DFT results

Formula; Symmetry; Functional; Constant-pressure heat capacity C_p at room temperature computed with the r2SCAN functional [J/(mol K)]; observed
Zn2SeS; P-4m2; r2SCAN, quasi-harmonic to first order, at constant pressure, with the electrons' part, if any; 93.2; -
zinc carbodiimide (ZnCN2); I-42d, No. 122; r2SCAN, quasi-harmonic to first order, at constant pressure, with the electrons' part, if any; 66.0; -
AlScB3; Cmcm, No. 63; r2SCAN, quasi-harmonic to first order, at constant pressure, with the electrons' part, if any; 84.5; -
ScNi2; Fd-3m; r2SCAN, quasi-harmonic to first order, at constant pressure, with the electrons' part, if any; 72.0; -
beta-hafnium molybdate (HfMo2O8); -; r2SCAN, quasi-harmonic to first order, at constant pressure, with the electrons' part, if any; 200; -
AlScCO; P63mc, No. 186; r2SCAN, quasi-harmonic to first order, at constant pressure, with the electrons' part, if any; 72.0; -
Nb9Co4Ge; I4/mcm; r2SCAN, quasi-harmonic to first order, at constant pressure, with the electrons' part, if any; 340; -
BaB2C16; Cmmm, No. 65; r2SCAN, quasi-harmonic to first order, at constant pressure, with the electrons' part, if any; 184; -
TiLi3KO4; P-1, No. 2; r2SCAN, quasi-harmonic to first order, at constant pressure, with the electrons' part, if any; 174.6; -
Ir3NiLa2; R-3m, No. 166; r2SCAN, quasi-harmonic to first order, at constant pressure, with the electrons' part, if any; 150.6; -
β-manganese monoboride (MnB); -; r2SCAN, quasi-harmonic to first order, at constant pressure, with the electrons' part, if any; 35.6; heat capacity 35.8 J/(mol K) (orthorhombic, 298.15 K)
MnTmGe; Pnma, No. 62; r2SCAN, quasi-harmonic to first order, at constant pressure, with the electrons' part, if any; 74.1; -
SnGaEu; P63/mmc, No. 194; r2SCAN, quasi-harmonic to first order, at constant pressure, with the electrons' part, if any; 74.7; -
PON; I41/a; r2SCAN, quasi-harmonic to first order, at constant pressure, with the electrons' part, if any; 41.4; -
YAsO4; P21/c; r2SCAN, quasi-harmonic to first order, at constant pressure, with the electrons' part, if any; 110.4; YAsO4 (I41/amd): heat capacity 120.75 J/(mol K) (single crystal, 298.15 K)
Rh6BaB4; P6/mmm, No. 191; r2SCAN, quasi-harmonic to first order, at constant pressure, with the electrons' part, if any; 239; -
monoclinic aluminum orthoniobate (AlNbO4); -; r2SCAN, quasi-harmonic to first order, at constant pressure, with the electrons' part, if any; 105.6; heat capacity 98.88 J/(mol K) (polycrystal, 273 K, DSC)
TlZr4C2; Cmcm, No. 63; r2SCAN, quasi-harmonic to first order, at constant pressure, with the electrons' part, if any; 154.7; -
β-Sr2SiO4; P21/c; r2SCAN, quasi-harmonic to first order, at constant pressure, with the electrons' part, if any; 133.0; heat capacity 134.3 J/(mol K) (298.15 K, evaluated compilation)
Cu3Mg; P63/mmc, No. 194; r2SCAN, quasi-harmonic to first order, at constant pressure, with the electrons' part, if any; 97.2; -
ReY2C2; Pnma, No. 62; r2SCAN, quasi-harmonic to first order, at constant pressure, with the electrons' part, if any; 102.0; -
AlNi4La2Si3; P-4m2, No. 115; r2SCAN, quasi-harmonic to first order, at constant pressure, with the electrons' part, if any; 238; -
tetragonal tungsten silicide (WSi2); I4/mmm, No. 139; r2SCAN, quasi-harmonic to first order, at constant pressure, with the electrons' part, if any; 64.5; heat capacity 64.27 J/(mol K) (298.15 K)
BeAl2O4; Pnma; r2SCAN, quasi-harmonic to first order, at constant pressure, with the electrons' part, if any; 105.7; heat capacity 25.4 cal/(mol K) (273 to 373 K, mean over range)
HfPt2O6; P-31m, No. 162; r2SCAN, quasi-harmonic to first order, at constant pressure, with the electrons' part, if any; 164.7; -
ScAlO3 perovskite; Pnma; r2SCAN, quasi-harmonic to first order, at constant pressure, with the electrons' part, if any; 88.5; -
CdMg23Sr6; Fm-3m, No. 225; r2SCAN, quasi-harmonic to first order, at constant pressure, with the electrons' part, if any; 738; -
Ta2MgN3; P63/mcm, No. 193; r2SCAN, quasi-harmonic to first order, at constant pressure, with the electrons' part, if any; 108.6; -
Ga5Cu3Y2; Ibam, No. 72; r2SCAN, quasi-harmonic to first order, at constant pressure, with the electrons' part, if any; 246; -
Gd4PbSe3; I4/mmm, No. 139; r2SCAN+rVV10, quasi-harmonic to first order, at constant pressure, with the electrons' part, if any; 200.0; -
ScTi4Se8; C2; r2SCAN, quasi-harmonic to first order, at constant pressure, with the electrons' part, if any; 311; -
Ir6CaSi4; P-6m2, No. 187; r2SCAN, quasi-harmonic to first order, at constant pressure, with the electrons' part, if any; 252; -